Computed values

With r²SCAN, we obtain for Na₄Ce₃InS₈ [R3̄m] a V/N of 24 Å³ per atom.

Calculations on ZrTa₅B₆ [C2/m] (+2% biaxial strain in the (001) plane) with SG4 yield a V/N of 13 Å³ per atom.

With r²SCAN, we obtain for monoclinic BaCO₃ [P2₁/m] a V/N of 16 Å³ per atom. Measurements on BaCO3 (Pnma) find a volume of 15.19 Å³/atom (diffraction).

Calculations on RbPuGeSe₄ [P1̄] with r2SCAN+rVV10 yield a V/N of 30 Å³ per atom.